Calculated properties

formula & space group & system & method & remark & result & expt. \\
\hline
orthorhombic magnesium cadmium telluride (MgCd$_3$Te$_4$) & Amm2 & V$_{Cd}$ defect, Wyck. 2a, frac. coords. 0 0 0.5, most defect-favoring growth limit & r2SCAN+rVV10 with HSE06 band edges & further charges may be stable & formation energy with Fermi level in mid gap 1.30 eV & - \\
Sr2AuIn8 & P4/mmm & - & r²SCAN & - & permittivity at 633 nm (ε1) -21; permittivity at 633 nm (ε2) 18 & - \\
cubic Ho-Pt compound HoPt$_3$ & Pm$\bar{3}$m & - & PBE+D3 & - & lattice constant a 4.059 Å & a = 4.058 Å (diffraction) \\
monoclinic cesium rubidium selenide (CsRbSe$_5$) & Cm & - & r2SCAN+rVV10 & - & electron density of states mass 1.0 m_e; effective density of conduction states at 300 K 2.6e+19 per cm³; distance to the next conduction band 0.60 eV; hole mass 0.60 m_e; hole density of states mass 0.76 m_e; effective density of valence states at 300 K 1.7e+19 per cm³ & - \\
monoclinic Zr$_4$Hf$_2$C$_3$P$_3$ & C2/c & - & r²SCAN & - & states at the Fermi level 0.41 per eV per atom & - \\
tetragonal Ga$_2$SiTe & I$\bar{4}$2d & electrons in the conduction band & r2SCAN + SOC & The undoped crystal's own electrons and holes change the coefficient by 10 μV/K or more up to 10¹⁸ per cm³ at 900 K, and the second set's often at heavier doping and lower temperature too. Those values hang on the gap, and on giving electrons and holes the same relaxation time. r2SCAN usually makes a gap too narrow. HSE06 gives these bands a gap of 1.28 eV & Seebeck coefficient at 600 K (doping 1e+18 per cm³) -644 μV/K; Seebeck coefficient at 600 K (doping 1e+19 per cm³) -446 μV/K; Seebeck coefficient at 600 K (doping 1e+20 per cm³) -254 μV/K; Seebeck coefficient at 600 K (doping 1e+21 per cm³) -100 μV/K & - \\
triclinic sodium manganese pyrophosphate & P$\bar{1}$ & - & r2SCAN+U & - & rms displacement along one axis at 298 K (Na) 0.162 Å; rms displacement along one axis at 298 K (Mn) 0.090 Å; rms displacement along one axis at 298 K (P) 0.085 Å; rms displacement along one axis at 298 K (O) 0.128 Å & - \\
rhombohedral Ga$_3$Al$_2$P$_4$Sb & R3m & - & LDA & - & formation energy -0.4 eV per atom & - \\
orthorhombic lithium lanthanum thorium nitride (LiLaTh$_2$N$_4$) & Cmcm & - & r2SCAN shifted to the HSE06 gap + SOC & - & calculated onset above band gap 0.83 eV; onset of direct absorption at 10 per μm 3.11 eV; direct absorption at 589 nm 0.93 per μm; efficiency of an ideal solar cell 0.5 μm thick by direct absorption 13.3 % & - \\
tetragonal zinc tin antimonide (Zn$_2$SnSb$_2$) & I4cm & - & r2SCAN+rVV10 & - & formation energy 0.0 eV per atom & - \\
TmPd2Sn & Fm-3m & - & r²SCAN & - & nearest neighbours (Pd–Sn) 2.89 Å; nearest neighbours (Tm–Pd) 2.89 Å & - \\
monoclinic copper gold germanide (CuAu$_5$Ge) & C2/c & - & r²SCAN & - & states at the Fermi level per eV per atom of its element (Cu 3d) 0.11; states at the Fermi level per eV per atom of its element (Au 5d) 0.092; states at the Fermi level per eV per atom of its element (Ge 4s) 0.11; states at the Fermi level per eV per atom of its element (Ge 4p) 0.45 & - \\